K5AuI2O2 (Pbam, Z = 2, diffraction) | lab-measured | unit cell volume 556.9 Å³, or 27.84 Å³ per atom
RbBr (rock-salt, Fm-3m, 8 atoms per cell, 298 K) | lab-measured | unit cell volume 321.4 Å³, or 40.18 Å³ per atom
DyAgGe (hexagonal AlNiZr-type (ordered Fe2P), P-62m, 9 atoms per cell, 300 K, powder X-ray diffraction) | lab-measured | unit cell volume 182.8 Å³, or 20.32 Å³ per atom
TiAl2 (I41/amd, 24 atoms per cell, powder, X-ray diffraction) | lab-measured | unit cell volume 383.4 Å³, or 15.97 Å³ per atom
TmAuSn (F-43m, Z = 4, powder X-ray diffraction) | lab-measured | unit cell volume 287.4 Å³, or 23.95 Å³ per atom
Nb5Si3 (Mn5Si3 type, P63/mcm, 16 atoms per cell, Nowotny phase) | lab-measured | unit cell volume 255 Å³, or 15.94 Å³ per atom
Y4Si3S12 (trigonal, R3c, hexagonal axes, Z = 6) | lab-measured | unit cell volume 2347 Å³, or 20.59 Å³ per atom
Rb2HgO2 (I4/mmm, 10 atoms per cell, powder, diffraction) | lab-measured | unit cell volume 242 Å³, or 24.20 Å³ per atom
Sr2LiInGe2 (Pnma, Z = 4, 293 K, diffraction) | lab-measured | unit cell volume 605.6 Å³, or 25.23 Å³ per atom
Ni3S2 (R32, hexagonal axes, Z = 3, diffraction) | lab-measured | unit cell volume 204 Å³, or 13.60 Å³ per atom
Zn3TeP2Pb3O14 (P321, 23 atoms per cell, 293 K, diffraction) | lab-measured | unit cell volume 316.1 Å³, or 13.74 Å³ per atom
CaTe (rock-salt, Fm-3m, 8 atoms per cell, 298 K) | lab-measured | unit cell volume 254.8 Å³, or 31.86 Å³ per atom
Zn3BPO7 (P-6, Z = 6, 294 K, diffraction) | lab-measured | unit cell volume 810.5 Å³, or 11.26 Å³ per atom
Cs2AgAuCl6 (tetragonal perovskite superlattice, I4/mmm, 20 atoms per cell) | lab-measured | unit cell volume 599.7 Å³, or 29.98 Å³ per atom
C5H7O2N5S (P21/c, 80 atoms per cell, 173 K, diffraction) | lab-measured | unit cell volume 859.1 Å³, or 10.74 Å³ per atom
ZnSe (P63mc, Z = 2, single crystal) | lab-measured | unit cell volume 90.76 Å³, or 22.69 Å³ per atom